First-principles data

Formula, Space group, System, Method, Remark, Result, measured
HfZr2Ir3, Immm, -, r2SCAN meta-GGA, -, bulk modulus K 205 GPa, -
PbCrF6, R-3m, -, r2SCAN meta-GGA, -, formation energy from the elements -2.68 eV atom⁻¹, -
V12Cr, R-3m, -, r2SCAN meta-GGA, -, mean-field critical temperature 728 K; Curie–Weiss θ -822 K; bandwidth of the spin-wave dispersion 490 meV, -
B1 calcium polonide, -, -, r2SCAN+rVV10, -, specific heat at constant volume at 298 K 0.195 J/g·K, -
BaSn4Bi2, C2/m, -, r2SCAN+rVV10, -, average Bader charge of Ba 1.17 e; average Bader charge of Sn -0.11 e; average Bader charge of Bi -0.36 e, -
YSc2In3Se6, C2/m, -, r2SCAN+rVV10, -, C46 11.2 GPa, -
Ba2SrB2S6, C2/m, -, r2SCAN+rVV10 and r2SCAN, -, electron Fröhlich coupling constant 2.96; electron polaron binding energy Ep 79 meV; polaron effective mass m*p (electron) 1.5 m₀; Fröhlich α (holes) 3.30; hole-polaron binding energy Eb 88 meV; effective mass of the hole polaron 2.1 m₀, -
tetragonal CsPb2Cl5, I4/mcm, -, r2SCAN and r2SCAN+rVV10, -, ε(0) 24.6, -
La3IrSn3Ge2, P-62m, 119Sn Mössbauer spectrum, r2SCAN meta-GGA, -, isomer shift (IS) at the Sn site relative to CaSnO3 or SnO2 2.05 mm/s; QS(Sn) 1.04 mm/s; main component Vzz of the EFG tensor at Sn -12.5 ×10²¹ V/m²; (Vxx − Vyy)/Vzz at the Sn site 0.25, -
C15 ThMg2, -, -, r2SCAN meta-GGA, -, "unscreened intraband plasma energy 3.70 eV; lowest plasmon energy 12.04 eV; plasmonic quality factor −ε1/ε2 at 633 nm 0.59; solar absorptance of an opaque sample 27 %; visible light transmittance of a 10 nm film 19 %; mean ε2 over 800–2500 nm (interband only, no Drude term) 59", -
AgNiIn2, P-6m2, -, HSE12, -, computed band gap 0.00 eV, -
La2ScTaO7, Imma, -, r2SCAN meta-GGA, -, C11 273 GPa; C12 106 GPa; C13 112 GPa; C22 323 GPa; C23 117 GPa; C33 278 GPa, -
ErNiGa2, Cmcm, -, r2SCAN meta-GGA, -, rigidity modulus 60 GPa; Young's modulus 151 GPa, -
Cu2PuBr8, C2/m, -, HSE06 hybrid DFT, -, computed monolayer energy gap 1.50 eV, -
CuFe2Nb3O12, P-1, -, "Meep, on r2SCAN+U with the gap of HSE06", -, extinction ratio of the wire grid at 248 nm 12.7 dB; wire-grid polarizer transmittance at 248 nm 63 %, -
Sr2MgRh4Ge3, P-4m2, -, r2SCAN meta-GGA, -, unscreened intraband plasma energy 3.76 eV; lowest of the three principal unscreened plasma energies 3.60 eV; lowest plasmon energy 14.02 eV; plasmonic quality factor −ε1/ε2 at 633 nm 0.20; solar absorptance of an opaque sample 41 %; visible light transmittance of a 10 nm film 29 %, -
CoTi2WN5, Cm, -, HSE06 hybrid DFT, -, computed band gap 1.29 eV, -
La4Sc, R-3m, -, r2SCAN meta-GGA, -, shortest La–Sc distance 3.52 Å; shortest La–La bond length 3.70 Å, -
hexagonal Y2O2S, P-3m1, N on S's site, r2SCAN with HSE06 band edges, -, "zero-phonon line for electron capture in charge state 0 2.63 eV; reorganisation energy λ for electron capture by a centre of charge 0 0.89 eV; mean phonon energy ħω for electron capture at q = 0 36 meV; lower limit of the Huang-Rhys parameter for electron capture at q = 0 25.0; classical energy barrier to non-radiative electron capture by the defect in charge state 0 0.85 eV; Eem (radiative e⁻ capture, initial charge 0) 1.74 eV", -
Hf6CuIn2, P-62m, -, r2SCAN meta-GGA, -, hafnium 5d occupation number per atom 3.0; barycentre of the filled part of the Hf 5d band referenced to the Fermi energy -1.55 eV; copper 3d occupation number per atom 9.5; barycentre of the filled part of the Cu 3d band referenced to the Fermi energy -4.10 eV; indium 5s occupation number per atom 1.1; barycentre of the filled part of the In 5s band referenced to the Fermi energy -6.09 eV, -
C7H13ClOPdS, P-1, -, r2SCAN+rVV10, -, palladium 4d occupation number per atom 8.9; band center ε_4d − E_VBM of occupied Pd states -1.67 eV; hydrogen 1s occupation number per atom 0.7; band center ε_1s − E_VBM of occupied H states -5.33 eV; carbon 2p occupation number per atom 2.9; band center ε_2p − E_VBM of occupied C states -5.03 eV, -
InGaIrO6, P-31c, at T = 300 K, r2SCAN meta-GGA, -, phonon frequency at 50% of cumulative κ_lat (grain size 100 nm) 81 cm^-1; phonon frequency at 90% of cumulative κ_lat (grain size 100 nm) 174 cm^-1, -
Nb3MoRu2, P4/mmm, -, HSE06 hybrid DFT, doubtful: it includes the strain energy of another functional's geometry, formation energy from the elements -0.36 eV atom⁻¹, -
Be3N2, P63/mmc, -, r2SCAN meta-GGA, -, volume 6.8 A^3/atom, Be3N2 (Ia-3): volume 6.75 Å³/atom (diffraction)
Th6Mn23, Fm-3m, -, r2SCAN meta-GGA, -, slope of ln(magnetic moment) vs. ln(volume) 0.74; bulk modulus under hydrostatic loading 68.2 GPa, -
Cu3GeS4, I-42m, -, r2SCAN meta-GGA, -, reflection dip wavelength λ_dip 460 nm; dip reflectance 18 %, -
Na2InPuBr8, P2/m, -, r2SCAN+U, -, shortest In–Br distance 2.63 Å; shortest Pu–Br distance 2.82 Å; shortest Na–Br distance 2.88 Å, -
Pd3PtAs8, R-3, -, HSE06 hybrid DFT, -, computed band gap with SOC 0.00 eV, -
Mg2MnSnO6, R3, -, r2SCAN+U and HSE06, -, "maximum squared thickness-shear coupling factor 1.2 %; max. e31,f (clamped film) 0.55 C/m2; highest figure of merit for piezoelectric energy harvesting 2.5 GPa", -
Au3Ag4Co2In3, P3m1, -, HSE06 hybrid DFT, -, volume 18.4 A^3/atom, -
DyIr2B2, Fddd, -, r2SCAN meta-GGA, -, density of states at the Fermi energy 0.41 per eV per atom, -
CsSn4O8, I4/m, -, r2SCAN meta-GGA, -, weight fraction released as O2 in the first step 1.4 %, -